Computed values

[r2SCAN+rVV10] Li2TlAlSe4 (space group I-4): theoretical minimum vertical band gap in the presence of SOC = 1.81 eV
[DFT-r2SCAN] stillwellite-type BaBAsO5 (remark: signs depend on the cell's orientation): ionic contribution to the Pockels coefficient r41 = -0.62 pm/V, ionic contribution to the Pockels coefficient r11 = 0.40 pm/V
[LDA (VWN)] MnS2 (space group P-3m1), sheet, 1 layer: DOS within ~0.2 eV of EF = 0.379 states/eV per atom, spin polarisation near the Fermi level = -32.10 %, maximum atom-resolved spin moment = 2.792 μ_B
[r2SCAN+rVV10 with HSE06 band edges] post-perovskite CaPtO3(011)/chalcopyrite CuAlTe2(001) heterojunction: VBO (CaPtO3 relative to CuAlTe2) = -1.57 eV, CBO (CaPtO3 relative to CuAlTe2) = -0.577 eV
[r2SCAN+rVV10] triclinic C22H30FeO4 (space group P-1): me* (DOS) = 11 m0, effective density of states in the conduction band at 300 K = 9.1e+20 per cm³, gap to the next-higher conduction band = 0.00 eV, hole DOS effective mass = 26 m0, 300 K effective density of valence-band states NV = 3.4e+21 per cm³, splitting of the top two valence bands = 0.02 eV
[r2SCAN+rVV10] RbAcVS4 (space group P21/m): absolute local spin moment on V including SOC = 0.82 μ_B
[DFT-HSE06] Pb2CdHgSe4 (space group P3m1): mass density = 6.381 g/cm³, average distance from each atom to its closest neighbor = 2.758 Å, a = 4.398 Å, c-axis lattice parameter = 16.21 Å, average nearest-neighbor distance at the 4-coordinate Hg site = 2.691 Å
[r2SCAN+rVV10 with HSE06 band edges] monoclinic Cd2HgS3 (space group Cc), Cd self-interstitial, in the growth that favours it most (remark: further charges may be stable): defect formation energy with EF halfway between the VBM and CBM = 1.03 eV
[r2SCAN+rVV10] monolayer InSe on NbN(100) (remark: the sheet didn't stay whole): out-of-plane spacing between the 2D layer and the electrode = 2.768 Å, work function Φ of the contact = 3.183 eV, VL shift on addition of the two-dimensional layer = 1.294 eV
[DFT-r2SCAN] Sr2CoO3Cl (space group P21/m): Néel temperature = 331 K, magnetic transition temperature (MFA) = 757 K, ΘCW = -674 K, spin-wave bandwidth = 114 meV, spin-wave velocity along the fastest direction = 50 km s⁻¹; vs observed: Sr2CoO3Cl (P4/nmm): Néel temperature 330 K (by neutron diffraction, on a powder)
[r2SCAN with HSE06 band edges] orthorhombic BeHgSe2 (space group Pna21), Ni at the Hg position, in the growth that favours it most (remark: further charges may be stable): formation energy (charge +2, Fermi level at VBM) = 1.19 eV, formation energy (charge +1, Fermi level at VBM) = 0.53 eV, formation energy (charge 0, Fermi level at VBM) = 0.61 eV, formation energy (charge -1, Fermi level at VBM) = 2.12 eV, formation energy (charge -2, Fermi level at VBM) = 4.57 eV
[r2SCAN+SOC] orthorhombic Ca3BrCl5 (space group Cmmm): valence-band spin-splitting energy = 0.00 meV, valence-band spin-splitting coefficient α = 0.00 eV Å, magnitude of the conduction-band spin splitting = 0.00 meV, conduction-band spin-splitting coefficient α = 0.00 eV Å